rock-salt BaO (Fm-3m): calculated and measured properties

### Lattice thermal conductivity at 300 K
| source | value | notes |
|---|---|---|
| DFT-r2SCAN | 3.658 W/(m K) | calculated |
| PET-MAD-S 1.6 (machine-learned potential) | 3.324 W/(m K) | calculated |
| measured | 3 W/(m K) | thermal conductivity, ceramic, 298 K |
| measured | 2.3 W/(m K) | thermal conductivity, 300 K |

### Density
| source | value | notes |
|---|---|---|
| DFT (LDA) | 6.182 g/cm³ | calculated |
| r²SCANh | 6.01 g/cm³ | calculated |
| HSEsol | 6.21 g/cm³ | calculated |
| PBE0 | 6.02 g/cm³ | calculated |
| DFT-PBE | 5.88 g/cm³ | calculated |
| DFT-r2SCAN | 5.98 g/cm³ | calculated |
| DFT-PBEsol | 6.158 g/cm³ | calculated |
| r²SCAN+rVV10 | 6.06 g/cm³ | calculated |
| r²SCAN0 | 6.06 g/cm³ | calculated |
| rev-vdW-DF2 | 6.031 g/cm³ | calculated |
| SCAN | 6 g/cm³ | calculated |
| HSE06+D3 | 6.091 g/cm³ | calculated |
| DFT-HSE06 | 6.02 g/cm³ | calculated |
| measured | 5.992 g/cm³ | rock salt, 298 K, X-ray density |
| measured | 6.09 g/cm³ | halite, calculated from molar volume |
| measured | 6.02 g/cm³ | halite type |
| measured | 6.001 g/cm³ | rock salt, 296 K, X-ray density |

### Static dielectric constant
| source | value | notes |
|---|---|---|
| BLYP | 94.8 | calculated |
| DFT (LDA) | 92.58 | calculated |
| DFT-PBE | 114.4 | calculated |
| r²SCANh | 51.8 | calculated |
| r²SCAN+rVV10 | 51.1 | calculated |
| DFT-r2SCAN | 59.3 | calculated |
| r²SCAN0 | 43.9 | calculated |
| PBE+D3 | 84.4 | calculated |
| DFT-PBEsol | 108.4 | calculated |
| B3LYP | 58.7 | calculated |
| r²SCAN+D3 | 54.1 | calculated |
| DFT-HSE06 | 67.1 | calculated |
| PBE0 | 61.3 | calculated |
| revPBE+D3 | 84.1 | calculated |
| measured | 34 | dielectric measurement up to radio frequencies |

### Shear modulus
| source | value | notes |
|---|---|---|
| revTPSS | 36 GPa | calculated |
| BLYP | 34.2 GPa | calculated |
| PET-MAD-S 1.6 (machine-learned potential) | 40.95 GPa | calculated |
| DFT-HSE06 | 37.58 GPa | calculated |
| optB86b-vdW | 37.9 GPa | calculated |
| SevenNet-0 (machine-learned potential) | 31.32 GPa | calculated |
| PBE+D3(BJ) | 42.35 GPa | calculated |
| DFT (LDA) | 40.68 GPa | calculated |
| vdW-DF3-opt2 | 38.1 GPa | calculated |
| DFT-PBEsol | 37.7 GPa | calculated |
| BEEF-vdW | 35.7 GPa | calculated |
| r²SCAN+rVV10 | 38 GPa | calculated |
| PET-OMat-S+D3(BJ) (machine-learned potential) | 38.69 GPa | calculated |
| DFT-PBE | 35.38 GPa | calculated |
| measured | 36 GPa | 298 K |

### Debye temperature
| source | value | notes |
|---|---|---|
| MACE-MPA-0+D3(BJ) (machine-learned potential) | 294.2 K | calculated |
| N12 | 297.3 K | calculated |
| DFT-PBEsol | 299.5 K | calculated |
| PET-OMAD-S (machine-learned potential) | 301.1 K | calculated |
| DFT (LDA) | 310.4 K | calculated |
| DFT-PBE | 292 K | calculated |
| DFT-HSE06 | 300 K | calculated |
| SevenNet-0 (machine-learned potential) | 276.3 K | calculated |
| DFT-r2SCAN | 299.3 K | calculated |
| PET-OMat-S (machine-learned potential) | 300.1 K | calculated |
| optPBE-vdW | 297.4 K | calculated |
| r²SCAN+rVV10 | 302 K | calculated |
| PBE+SOC | 308.4 K | calculated |
| rigid-ion Morse (force field) | 263.6 K | calculated |
| measured | 290.9 K | rock salt, 298 K, from elastic constants, Hill average of single-crystal elastic constants, ultrasonic pulse |

### Heat capacity at 300 K
| source | value | notes |
|---|---|---|
| DFT-PBEsol | 48.3 J/(K mol BaO) | calculated |
| PET-OMAD-S (machine-learned potential) | 48.74 J/(K mol BaO) | calculated |
| DFT (LDA) | 47.68 J/(K mol BaO) | calculated |
| r²SCAN, quasi-harmonic to first order, at constant pressure, with the electrons' part, if any | 48.2 J/(K mol BaO) | calculated |
| DFT-PBE | 48.8 J/(K mol BaO) | calculated |
| first-order quasi-harmonic phonons in HSE06 (with r²SCAN's k-mesh correction) | 48.6 J/(K mol BaO) | calculated |
| DFT-r2SCAN | 48 J/(K mol BaO) | calculated |
| measured | 47.3 J/(mol K) | heat capacity, 298.15 K |
| measured | 47.78 J/(mol K) | heat capacity |

### C44
| source | value | notes |
|---|---|---|
| HSE06+D3 | 35.5 GPa | calculated |
| DFT-r2SCAN | 34.52 GPa | calculated |
| RPBE | 36.1 GPa | calculated |
| PBE0 | 37.2 GPa | calculated |
| MACE-MPA-0 (machine-learned potential) | 32.24 GPa | calculated |
| DFT (LDA) | 34.36 GPa | calculated |
| DFT-PBEsol | 34.2 GPa | calculated |
| PET-OMAD-S (machine-learned potential) | 34.13 GPa | calculated |
| MACE-MPA-0+D3(BJ) (machine-learned potential) | 31.65 GPa | calculated |
| BLYP | 37.3 GPa | calculated |
| DFT-HSE06 | 37.3 GPa | calculated |
| revTPSS | 32.6 GPa | calculated |
| AM05 | 35.3 GPa | calculated |
| r²SCANh | 35.2 GPa | calculated |
| measured | 34.4 GPa | rocksalt |
| measured | 35.5 GPa | single crystal, 293 K, ultrasonic |

### Band gap
| source | value | notes |
|---|---|---|
| rSCAN | 2.35 eV | calculated |
| GW (G₀W₀@LDA) | 3.38 eV | calculated |
| DFT (LDA) | 1.73 eV | calculated |
| DFT-PBEsol | 1.84 eV | calculated |
| PBE0, on the r²SCAN structure | 4.05 eV | calculated |
| LC-ωPBE, on the r²SCAN structure | 8.55 eV | calculated |
| mBJ | 3.43 eV | calculated |
| GW (G₀W₀@PBEsol) | 3.20 eV | calculated |
| DFT-HSE06 | 3.31 eV | calculated |
| vdW-DF-C09 | 1.91 eV | calculated |
| MGGAC | 2.48 eV | calculated |
| GW (G₀W₀@PBE) | 3.23 eV | calculated |
| revTPSS | 2.00 eV | calculated |
| mBJ+SOC | 3.39 eV | calculated |
| measured | 4.0 eV | rocksalt |
| measured | 4.2 eV | single crystal |
| measured | 3.8 eV | - |
| measured | 3.98 eV | NaCl structure, 2 K, direct, at X |

### C12
| source | value | notes |
|---|---|---|
| DFT-r2SCAN | 48.01 GPa | calculated |
| DFT-HSE06 | 50.18 GPa | calculated |
| vdW-DF2 | 42.4 GPa | calculated |
| DFT (LDA) | 51.37 GPa | calculated |
| SevenNet-0 (machine-learned potential) | 48.07 GPa | calculated |
| PBE0 | 50.2 GPa | calculated |
| MACE-MPA-0+D3(BJ) (machine-learned potential) | 39.2 GPa | calculated |
| MS2 | 48.2 GPa | calculated |
| DFT-PBE | 46.04 GPa | calculated |
| r²SCAN+D4 | 48.2 GPa | calculated |
| WC | 45.89 GPa | calculated |
| rSCAN | 45.21 GPa | calculated |
| AM05 | 44.27 GPa | calculated |
| LAK | 47.7 GPa | calculated |
| measured | 50 GPa | experimental value quoted from Madelung's handbook |
| measured | 50.03 GPa | rock salt, 298 K |

### Poisson's ratio
| source | value | notes |
|---|---|---|
| DFT-HSE06 | 0.286 | calculated |
| WC | 0.28 | calculated |
| PBE+SOC | 0.265 | calculated |
| optB88-vdW | 0.284 | calculated |
| DFT-PBE | 0.282 | calculated |
| BLYP | 0.274 | calculated |
| vdW-DF-cx | 0.29 | calculated |
| DFT-r2SCAN | 0.289 | calculated |
| PET-OMAD-S (machine-learned potential) | 0.277 | calculated |
| DFT (LDA) | 0.296 | calculated |
| PBE0 | 0.287 | calculated |
| DFT-PBEsol | 0.292 | calculated |
| optB86b-vdW | 0.287 | calculated |
| r²SCAN0 | 0.291 | calculated |
| measured | 0.297 | rock salt, 298 K, adiabatic, Hill average of single-crystal constants, ultrasonic pulse |
| measured | 0.256 | rock salt, single crystal, 298 K, Hill average from single-crystal constants, ultrasonic pulse |
| measured | 0.287 | rock salt, 296 K, adiabatic, Hill average of single-crystal constants, ultrasonic pulse |